Simulation summary

According to DFT-PBEsol, TiAl3-type Pd3In (space group #139) (+0.75% strain applied along the [110] axis) has a cell volume per atom of 15.7 Å³/atom.
At the DFT-PBEsol level, cubic Ta2WRu (space group #216) shows a cell volume per atom of 15.9 Å³/atom.
At the MACE-MPA-0 (machine-learned potential) level, PbRuTeO6 (space group P312) (at 2.5 GPa) shows a cell volume per atom of 14.5 Å³/atom.
According to SevenNet-0 (machine-learned potential), thortveitite-type cobalt pyroarsenate (under an applied pressure of 15 GPa) has a cell volume per atom of 10.8 Å³/atom. Experiment gives Co2As2O7 (P-1) at ambient pressure a volume of 11.81 Å³/atom (295 K, diffraction).
According to DFT (r2SCAN), trigonal AlGaN2 (space group #156) (ordered P3m1 structure with 50% unlike-atom pairs) has a cell volume per atom of 10.9 Å³/atom.
At the DFT-PBEsol level, B19 MoIr (space group Pmma) shows a cell volume per atom of 14.5 Å³/atom. Measurements on it find a volume of 14.64 Å³/atom (diffraction).
At the DFT (r2SCAN) level, tetragonal PdAgSn (space group #129) shows a cell volume per atom of 18.4 Å³/atom.
At the r2SCAN+rVV10 level, monoclinic Rb3Np2HfS6 (space group #12) shows a cell volume per atom of 26.4 Å³/atom.
At the DFT (r2SCAN) level, phenakite (beryllium silicate) shows a cell volume per atom of 8.8 Å³/atom. In the lab, Be2SiO4 (R-3) shows a volume of 8.85 Å³/atom (diffraction).
According to B3LYP, tetragonal CuSbSiTe4 (space group #82) has a cell volume per atom of 36.0 Å³/atom.
According to WC, tetragonal PbTe3 (space group #123) has a cell volume per atom of 32.2 Å³/atom.
At the DFT (r2SCAN) level, Sc3Co6Si2 (space group Im-3m) shows a cell volume per atom of 13.7 Å³/atom.
At the r2SCAN+rVV10 level, rhombohedral RaEuTe2 (space group #166) shows a cell volume per atom of 40.5 Å³/atom.
At the hybrid DFT (HSE06) level, trigonal Sr2CN2H2 (space group #164) shows a cell volume per atom of 17.0 Å³/atom.
According to DFT (LDA), Rh2ZnB2 (space group I4/mmm) has a cell volume per atom of 10.5 Å³/atom.
At the DFT (r2SCAN) level, orthorhombic LaMg2Al10 (space group #69) shows a cell volume per atom of 18.7 Å³/atom.
At the HISS level, cubic silver astatide (space group #216) shows a cell volume per atom of 39.0 Å³/atom.
At the PET-MAD-S 1.6 (machine-learned potential) level, orthorhombic Ta3W2Mo (space group #65) ((100) in-plane biaxial strain of -1%) shows a cell volume per atom of 16.7 Å³/atom.
At the DFT (r2SCAN) level, orthorhombic Sr3Cu11 (space group #71) shows a cell volume per atom of 18.0 Å³/atom.
According to r2SCAN+rVV10, triclinic Nb3Ir2Se10 (space group #2) has a cell volume per atom of 22.1 Å³/atom.
At the DFT (r2SCAN) level, LaTa2O5N (space group Pc) shows a cell volume per atom of 13.1 Å³/atom.
At the MACE-MPA-0 (machine-learned potential) level, HfTiAsP (space group P-6m2) shows a cell volume per atom of 17.7 Å³/atom.
According to r2SCAN+U, iron vanadate-II has a cell volume per atom of 11.9 Å³/atom. When FeVO4 (Cmcm) is measured, the volume is 11.86 Å³/atom (diffraction).
According to hybrid DFT (HSE06), monoclinic GeB2As4O11 (space group #5) has a cell volume per atom of 15.8 Å³/atom.
According to hybrid DFT (HSE06), cubic TiMnCoSn (space group #216) ((001) in-plane biaxial strain of +1.5%) has a cell volume per atom of 13.8 Å³/atom.
At the DFT (r2SCAN) level, orthorhombic CN (space group #58) shows a cell volume per atom of 6.1 Å³/atom.
According to PET-MAD-S 1.6 (machine-learned potential), Ba2WO5 (space group Pnma) (+1% uniaxial strain along [001]) has a cell volume per atom of 15.4 Å³/atom.
At the MACE-MPA-0+D3(BJ) (machine-learned potential) level, monoclinic K2HgCl4 (space group #12) shows a cell volume per atom of 29.2 Å³/atom. In the lab, K2HgCl4 (Pnma) shows a volume of 30.60 Å³/atom (diffraction).
According to DFT (r2SCAN), Y2C electride (space group R-3m) (-0.8% biaxial strain in the (0001) plane) has a cell volume per atom of 22.9 Å³/atom. Measurements on unstrained Y2C (R-3m) find a volume of 22.71 Å³/atom (diffraction).
According to r2SCAN+rVV10, C14H14BrNO5 (space group P21) has a cell volume per atom of 9.8 Å³/atom.
According to DFT (r2SCAN), tetragonal Sr2Ga7Ge (space group #115) has a cell volume per atom of 21.2 Å³/atom.
According to DFT (r2SCAN), monoclinic TiSn2V2S6 (space group #12) has a cell volume per atom of 21.1 Å³/atom.